formula & symmetry & system & theory & remark & ω$_{max}$(Γ) [cm-1] & measured \\
\hline
ZrPbP$_2$O$_8$ & P$\bar{3}$m1 & - & SevenNet-0 (machine-learned potential) & without LO-TO splitting & 1124 & - \\
PdCaGe & P2$_1$/c & - & MACE-MPA-0 (machine-learned potential) & without LO-TO splitting & 219 & - \\
Sc$_2$CaBaF$_{10}$ & I4/mmm & - & r2SCAN meta-GGA & without LO-TO splitting & 508 & - \\
ZrHfFe$_2$Mn$_2$Si$_4$ & C222 & - & SevenNet-0 (machine-learned potential) & doubtful: it relaxed to a cell whose proportions differ from the given one's by over 8%; without LO-TO splitting & 501 & - \\
Ir2NbGe2 & I4/mmm & - & DFT (PBEsol) & without LO-TO splitting & 368 & - \\
GaKGeS$_4$ & I$\bar{4}$ & - & r2SCAN meta-GGA & without LO-TO splitting & 392 & - \\
Ir$_2$In$_2$O$_7$ & Fd$\bar{3}$m & - & r2SCAN meta-GGA & without LO-TO splitting & 737 & - \\
1T-ZrS$_2$ & - & - & optB88-vdW & without LO-TO splitting & 316 & highest zone-centre phonon 332.7 cm⁻¹ (1T trigonal (phase I), powder, Raman scattering) \\
VCoMg$_{14}$O$_{16}$ & P4/mmm & - & r2SCAN+U & without LO-TO splitting & 636 & - \\
Al$_4$PdSi & P4/mmm & - & HSE06 hybrid DFT & doubtful; without LO-TO splitting & 350 & - \\
SnCu$_{10}$Ge & C2/m & - & r2SCAN meta-GGA & without LO-TO splitting & 240 & - \\
Cs2Pd3USe6 & Fmmm & - & PBEsol+U & without LO-TO splitting & 256 & - \\
Rb$_3$IO$_5$ & Cmcm & - & r2SCAN meta-GGA & has imaginary modes; without LO-TO splitting & 765 & - \\
C$_{11}$H$_{15}$CuCl$_2$N$_2$O$_2$ & P1 & under 4 GPa & rVV10 & doubtful: the cell isn't fully relaxed; without LO-TO splitting & 3332 & - \\
CoCuBaF$_6$ & C2 & - & r2SCAN+U & without LO-TO splitting & 474 & - \\
CaAuP & P63/mmc & - & PET-OMAD-S (machine-learned potential) & without LO-TO splitting & 262 & - \\
VCuAuAgTe$_4$ & P222 & - & PET-MAD-S 1.6 (machine-learned potential) & without LO-TO splitting & 261 & - \\
In$_2$Te$_5$ & C2/m & +0.75% uniaxial strain parallel to [010] & HSE06+D3(BJ) & without LO-TO splitting & 211 & - \\
V$_2$BC & Amm2 & - & MACE-MPA-0 (machine-learned potential) & without LO-TO splitting & 489 & - \\
In$_2$Hf$_5$ & C2/m & - & DFT (PBEsol) & without LO-TO splitting & 161 & - \\
ScCu$_3$S$_3$ & R$\bar{3}$ & - & HSE06 hybrid DFT & without LO-TO splitting & 332 & - \\
PtAu5 & Cmmm & - & DFT (PBEsol) & without LO-TO splitting & 160 & - \\
W$_3$In$_2$O$_{12}$ & Pm & - & r2SCAN meta-GGA & without LO-TO splitting & 1045 & - \\
InAl2GaAsBi3 & Pm & at 1 GPa & DFT (PBEsol) & without LO-TO splitting & 313 & - \\
AgMnO2 & C2/m & -2% biaxial strain in the (100) plane & DFT (PBEsol) & not the ground state; without LO-TO splitting & 607 & - \\
Co$_2$LaSrN$_2$ & P$\bar{4}$m2 & keeping the SrLaRh$_2$N$_2$ lattice & PET-OMat-S (machine-learned potential) & without LO-TO splitting & 478 & - \\
Ba3Bi2As4 & C2/c & - & PET-OMAD-S+D3(BJ) (machine-learned potential) & without LO-TO splitting & 190 & - \\
CeSiO4 & I41/amd & - & r2SCAN meta-GGA & without LO-TO splitting & 920 & - \\
NaMnCrF6 & P321 & - & r2SCAN+U & without LO-TO splitting & 575 & - \\
Ga$_2$AgSbTe$_2$ & I$\bar{4}$m2 & keeping the AgGa$_2$AsTe$_2$ lattice & r2SCAN meta-GGA & without LO-TO splitting & 244 & - \\
Ga$_2$AgZr & P4/mmm & (001) in-plane biaxial strain of +1.5% & HSE06 hybrid DFT & without LO-TO splitting & 215 & - \\
MoAs2 & P63/mmc & on the lattice of CrAs2 & r2SCAN meta-GGA & without LO-TO splitting & 431 & - \\